At the r²SCAN+rVV10 level, C₂₆H₃₄Br₂N₂ (P1̄) shows an electron DOS effective mass of 5.7 m_0, an effective density of states in the conduction band at 300 K of 3.4e+20 cm^-3, an energy separation to the next conduction band of 0.02 eV, a valence-band density-of-states effective mass of 19 m_0, a NV (300 K) of 2.1e+21 cm^-3 and a VB1–VB2 splitting of 0.09 eV.

According to r²SCAN, GdPtP(101̄1) surface (P6̄m2) (outermost layer Pt, subsurface Gd) has a WF of 3.69 eV.

According to r²SCAN, La₆Ga₁₁TaO₂₈ (C2) has a mean La Bader volume of 18.8 Å3, a mean Ga Bader volume of 8.3 Å3, a mean Ta Bader volume of 8.9 Å3 and a mean O Bader volume of 14.0 Å3.

At the PET-MAD-S 1.6+D3(BJ) (machine-learned potential) level, Cu₂HgSnTe₄ (I4̄2m) (biaxially strained by +1.5% in the (100) plane) shows a strain energy Es of 1.670 meV atom⁻¹ and a mean in-plane stress (negative in compression) of 0.618 GPa.

According to HSE06, an aluminum atom occupying a silicon lattice site in La₂Ru₂GeSi (P4mm) (substituted fraction x = 1/4) (remark: doubtful: it includes the strain energy of another functional's geometry) has a substitutional energy of 0.95 eV.

According to HSE12s, Ge₃Cl₂Br₄ (P3̄m1) has a computed lowest direct band-gap energy E_dir of 3.094 eV and a median ħω of optical transitions of 6.021 eV.

According to r²SCAN, Li₃Fe₂Cl₈ (C2/m) has a Curie–Weiss θ of 1.1 K.

According to MACE-MPA-0 (machine-learned potential), Sc₂Ni₃MnGe₄ (P4̄m2) has a G_VRH of 36.84 GPa, a VRH Young's modulus of 99.95 GPa, an elastic constant C11 of 134.2 GPa, an elastic constant C12 of 99.13 GPa, an elastic constant C13 of 101.1 GPa and an elastic constant C33 of 188.5 GPa.

At the r²SCAN+D3(BJ) level, TaMoS₃Te (P3m1) shows a lowest Γ-point phonon frequency excluding acoustic modes (imaginary reported as negative) of 25.61 cm-1.

At the HSE06 level, a tellurium vacancy in Ag₂CdSiTe₂Se₂ (C2) shows a (0/2+) defect level above the top of the valence band of 0.33 eV, a (0/2+) defect level below the bottom of the conduction band of 1.00 eV, an acceptor ionization energy (-/0) of 0.97 eV, a (-/0) defect level below the bottom of the conduction band of 0.36 eV, a (2-/-) defect level above the top of the valence band of 1.23 eV and a (2-/-) defect level below the bottom of the conduction band of 0.10 eV.

According to r²SCAN+rVV10 shifted to the HSE06 gap, K3PaGe2Se6 (C2/m) has a refractive index n (λ → ∞) of 2.63, an ε_inf of 6.94, a refractive index n (λ = 589 nm) of 2.90, a Δn(λ → ∞) of 0.376, a birefringence at 589 nm of 0.558 and a direct absorption onset at α = 1 μm⁻¹ of 2.59 eV.

At the r²SCAN level, Zr₃Pd₃Zn₂Al (Amm2) shows an Al 3p electron count per atom (filled states) of 2.5 and a DOS-weighted average of E − EF over occupied Al 3p states of -2.82 eV.

At the r²SCAN level, B2 TiCo (Pm-3m) shows a shear elastic modulus of 90 GPa and a modulus of elasticity of 226 GPa. Experiment gives it a shear modulus of 54 GPa and a Young's modulus of 143 GPa.

According to r²SCAN+rVV10, Gd₂H₂I₃Br (P3m1) has an I 5p-band center vs. VBM (occupied states) of -1.72 eV, a Br 4p electron count per atom (filled states) of 5.3 and a Br 4p-band center vs. VBM (occupied states) of -2.63 eV.

According to PET-OMat-S (machine-learned potential), In2Ga3AsSb4 (Imm2) has a lowest Γ-point phonon frequency excluding acoustic modes (imaginary reported as negative) of 36.20 cm-1, a κl,avg (300 K) of 8.884 W/mK and an average κL at 300 K (isotopically pure) of 8.948 W/mK.

According to optB88-vdW, C15 TaCr₂ has a mean atomic volume of 13.7 A^3/atom. In experiments on TaCr2 (P63/mmc), the volume is 14.11 Å³/atom (diffraction).

According to r²SCAN with HSE06 band edges, Al on Si's site in alpha-Si3N4 (P31c) (site 6c at 0.09 0.83 0.29) (remark: further charges may be stable) has a number of unpaired spins in charge state 0 of 1 and a number of unpaired spins in charge state -1 of 0.00.

According to PBEsol+SOC, Li₂UN₂ (P3̄m1) has a magnetization M of 0.23 μ_B/atom.

At the r²SCAN+rVV10 level, HgPdSe₂ (C2/m) shows an in-plane conduction-band effective mass of 0.24 m_0, an electron DOS effective mass of 1.1 m_0, an effective density of states in the conduction band at 300 K of 2.7e+19 cm^-3, an energy separation to the next conduction band of 1.58 eV, a hole effective mass mh* of 0.66 m_0 and an effective hole mass in the layer plane of 0.76 m_0.

According to r²SCAN, Ba₅Pt₂In (I4/mcm) has a mean atomic volume of 37.6 A^3/atom.

At the r²SCAN+rVV10 level, RbHCl₂ (R3̄m) shows an E_form of -1.44 eV atom⁻¹.

At the r²SCAN+rVV10 level, C14H13IN2PdS (P-1) shows an E_form of 0.02 eV atom⁻¹.

According to r²SCAN, ScRhPdBi (F4̄3m) has a Bi 6s electron count per atom (filled states) of 1.7, a DOS-weighted average of E − EF over occupied Bi 6s states of -11.89 eV, a Bi 6p electron count per atom (filled states) of 3.4 and a DOS-weighted average of E − EF over occupied Bi 6p states of -4.14 eV.

At the r²SCAN level, Mg2ZrRh (P4mm) shows a C11 of 107 GPa, a C12 of 44.4 GPa, a C13 of 62.4 GPa, a C33 of 69.4 GPa, a C44 of 58.4 GPa and a C66 of 41.9 GPa.

According to r²SCAN with HSE06 band edges, an aluminum atom occupying a tin lattice site in chalcopyrite MgSnP₂ (growth conditions giving the lowest defect formation energy) has an energy of defect formation with the Fermi level at the gap centre of 0.54 eV.

According to r²SCAN, TiPtAuZn (F4̄3m) has a mean atomic volume of 15.6 A^3/atom.

According to HSE06, RbPbIO₆ (P6₃22) has a computed min. direct gap of 3.18 eV, a computed energy gap including spin-orbit interaction of 3.06 eV and a computed minimum direct band gap with spin-orbit coupling of 3.19 eV.

At the LDA level, BeCd3Se2Te2 (Pmm2) shows a computed lowest direct band-gap energy E_dir of 0.484 eV.

At the r²SCAN level, LiCuBe₄ (F4̄3m) shows a density of 3.23 g/cc, a cohesive energy Ec of 3.51 eV atom⁻¹ and a DOS(EF) of 0.162 per eV per atom.

According to r²SCAN, Sr₅InGa₂ (I4/mcm) has a m(In) of -0.17 μB.

According to r²SCAN, GaAl₂PAs₂ (P3m1) (under 4 GPa) has a mean atomic volume of 21.0 A^3/atom.

At the r²SCAN level, TmAsSe (Pnma) shows an optical absorption per unit volume of a small spherical particle in water between 400 and 700 nm of 15 μm²/μm³ and an optical absorption per unit volume of a small spherical particle in water between 700 and 1350 nm of 3.1 μm²/μm³.